| compound | symmetry | system | functional | remark | result | lab value |
|---|---|---|---|---|---|---|
| GdCrO4 | I4122 | - | r2SCAN+U | - | energy above the convex hull 0.0 meV/atom; calculated density 5.56 g/cm^3 | - |
| monoclinic BaTe2F10 | C2/c | - | r2SCAN+rVV10 | - | modulus of elasticity in shear 16 GPa; elastic modulus 42 GPa | - |
| cubic LiTiCu4 | F-43m | - | PBEsol | without LO-TO splitting | highest-frequency Γ mode without LO–TO splitting 368 cm⁻¹ | - |
| orthorhombic Zr11VO24 | Pmm2 | - | r2SCAN+U | - | C11 352 GPa; C12 232 GPa; C13 80.4 GPa; C22 362 GPa; C23 85.6 GPa; C33 280 GPa | - |
| rhombohedral YBiSe3 | R3m | - | r2SCAN+rVV10 | - | total magnetic moment per atom 0.00 μB/atom | - |
| orthorhombic Te2SO4F6 | P2_12_12_1 | - | r²SCAN | - | S-site Vzz -0.74 ×10²¹ V/m²; ηQ(S) 0.18; absolute value of eQV_zz/h at the sulfur nucleus 1.25 MHz; frequency of the uppermost S NQR line 0.628 MHz | - |
| 8H-silicon carbide | - | C_Si center, 2b site at fractional coordinates 1/3, 2/3, 0.38, optimal growth conditions for forming this defect | r2SCAN with HSE06 band edges | - | E_form at the VBM (q = +2) 3.75 eV; E_form at the VBM (q = +1) 3.40 eV; E_form at the VBM (q = 0) 3.23 eV | - |
| calcite-type AlBO3 | R-3c | - | r²SCAN | - | electron–LO-phonon coupling constant αe 2.40; e⁻ polaron binding energy 266 meV; conduction-band polaron mass 1.6 m₀; Fröhlich α (holes) 3.28; polaron binding energy for holes 367 meV; polaron-renormalized hole effective mass 4.2 m₀ | - |
| BaNbO3(110) on BaGeF6(01-12) | - | - | r2SCAN+rVV10 with HSE06 band edges | this method failed a lab check: a barrier's change between two metals on one substrate | Schottky barrier to the conduction band 1.05 eV; Schottky barrier to the valence band 7.51 eV | - |
| cubic Tl3NbSe4 | I-43m | - | r²SCAN | - | powder SHG coefficient 15.5 pm/V; maximum SHG coefficient d for parallel pump and harmonic polarizations 21.2 pm/V; optical index n 2.769; Miller's rule coefficient Δ 0.052 pm/V | - |
| Cd5Te4Se | P3m1 | - | G0W0@r2SCAN (with r2SCAN's spin-orbit coupling added) | - | calculated Eg^dir (G0W0+SOC) 1.10 eV; calculated direct QP gap minus fundamental QP gap (G_0W_0, SOC included) 0.00 eV | - |
| rhombohedral RbAmO2 | R-3m | - | r²SCAN | - | Rb-site Vzz -9.94 ×10²¹ V/m²; ηQ(Rb) 0.00; absolute value of eQV_zz/h at the rubidium nucleus 32.1 MHz; frequency of the uppermost Rb NQR line 16.0 MHz; O-site Vzz 1.20 ×10²¹ V/m²; ηQ(O) 0.00 | - |
| orthorhombic Pd6Zn5 | Immm | - | r²SCAN | - | density of states at the Fermi level 0.20 per eV per atom | - |
| monoclinic Ba8PdAg2Au | P2/m | - | r²SCAN | - | V/N 49.4 Å^3/atom | - |
| amorphous nickel-zirconium-silicon (54 at.% Ni, 19 at.% Zr and 27 at.% Si) | - | - | r²SCAN | a learned potential made the glass | specific heat capacity in the harmonic approximation at 500 K 0.424 J/(g K); specific heat capacity in the harmonic approximation at 600 K 0.429 J/(g K) | - |
| alpha-quartz silica | - | nearest-neighbor Hf_Si–C_O pair | r²SCAN | C_O–Hf_Si(+1) may not be converged; the host may rearrange around C_O–Hf_Si(+1) | ε(+1/0) − Ev 2.08 eV | - |
| Ca3LaSn12 | P4/mmm | - | r²SCAN | - | absorptive part of the interband relative permittivity at 3 eV 8.6; absorptive part of the interband relative permittivity at 5 eV 5.5 | - |
| monoclinic CsLiCN2 | P2/c | H_i center | HSE06 | - | ε(+1/-1) − Ev 2.27 eV; Ec − ε(+1/-1) 1.75 eV | - |
| amorphous Be0.9Y0.1O1.05 on 4H-SiC | - | - | r2SCAN with hybrid band edges | a learned potential made the glass; this method failed a lab check: barrier for electrons | conduction band offset (CBO, the insulator minus the semiconductor) 1.67 eV | - |
| monoclinic Pd4Cu5As | C2/m | - | r²SCAN | - | bare plasma frequency ωpl 4.61 eV; rms band velocity at the Fermi level 5.66 ×10⁵ m/s; product of resistivity and mean free path 13.7 ×10⁻¹⁶ Ω m²; lowest plasma frequency ωp 3.42 eV; maximum Drude plasma frequency 5.68 eV; product of resistivity and electron mean free path along the most favourable axis 9.12 ×10⁻¹⁶ Ω m² | - |
| tetragonal Al2GeS(110) surface | I-42d | 3.9 Å thick film | GW (G0W0@r2SCAN) | - | calculated bandgap 3.11 eV | - |
| Re0.25Hf0.75 | P6_3/mmc | random solid solution | r²SCAN | The cell didn't keep the structure that is given, since the atoms of one kind of site moved 0.46 Å together, its atoms lie 0.47 Å (rms) from their sites and it was strained by 11%, so its values are those of a distorted form | bond length ⟨Re–Re⟩ 3.07 angstrom; average length of the rhenium–hafnium bonds in this structure 3.05 angstrom; bond length ⟨Hf–Hf⟩ 3.17 angstrom | - |
| orthorhombic LaAu3Zn5 | Pnma | - | r²SCAN | - | V/N 18.3 Å^3/atom | - |
| SrPt5Ge3 | Cmcm | - | r²SCAN | - | maximum ρλ over the transport axes 38.8 ×10⁻¹⁶ Ω m² | - |
| monoclinic KEuSiS4 | P2_1 | - | HSE06 | - | calculated smallest direct band-gap energy Eg,dir 1.13 eV | band gap = 1.72 eV |
| NdPa2O6 | P-3m1 | - | r²SCAN | 4f moments left out | total magnetic moment per atom 0.00 μB/atom | - |
| tetragonal La2Zn3Ga5 | P-4m2 | - | r²SCAN | - | La 5d orbital occupancy per atom 2.4; EF-referenced center of mass of the occupied La 5d partial DOS -2.35 eV; La 4f orbital occupancy per atom 0.2; EF-referenced center of mass of the occupied La 4f partial DOS -1.58 eV; Zn 3d orbital occupancy per atom 9.9; EF-referenced center of mass of the occupied Zn 3d partial DOS -7.51 eV | - |
| monoclinic Ca2AlSbO6 | P2_1/c | - | r²SCAN | - | Ca-site Vzz -2.32 ×10²¹ V/m²; ηQ(Ca) 0.55; absolute value of eQV_zz/h at the calcium nucleus 2.29 MHz; frequency of the uppermost Ca NQR line 0.475 MHz; Al-site Vzz -0.131 ×10²¹ V/m²; ηQ(Al) 0.48 | - |
| tetragonal Sc4Mn4Si7 | I4/mmm | - | r²SCAN | - | calculated density 4.41 g/cm^3 | density = 4.44 g/cm³ (Zr4Co4Ge7 type, X-ray density, X-ray diffraction) |
| monoclinic ZnCrF5 | C2/c | - | G0W0@HSE06 | - | smallest direct QP gap between same-spin bands from one-shot GW on HSE06 7.14 eV; energy separation between spin-up and spin-down conduction band minima from one-shot GW on HSE06 1.15 eV; Eg (G0W0/HSE06) 7.14 eV; valence band edge spin splitting (HSE06+G0W0) 2.20 eV | - |
| monoclinic RbVO(P2O7) | P2_1/c | - | r²SCAN | - | average Bader volume per Rb atom 27.0 Å3; average Bader volume per V atom 6.4 Å3; average Bader volume per P atom 2.8 Å3; average Bader volume per O atom 16.1 Å3 | - |
| Cu2GaAlSe4 | I-42m | at 300 K | r²SCAN | - | lattice thermal conductivity along the a axis within a single 100 nm grain 3.5 W m-1 K-1; phonon thermal conductivity in the b direction inside one 100 nm grain 3.5 W m-1 K-1; grain-interior phonon thermal conductivity parallel to c at 100 nm grain size 2.3 W m-1 K-1 | - |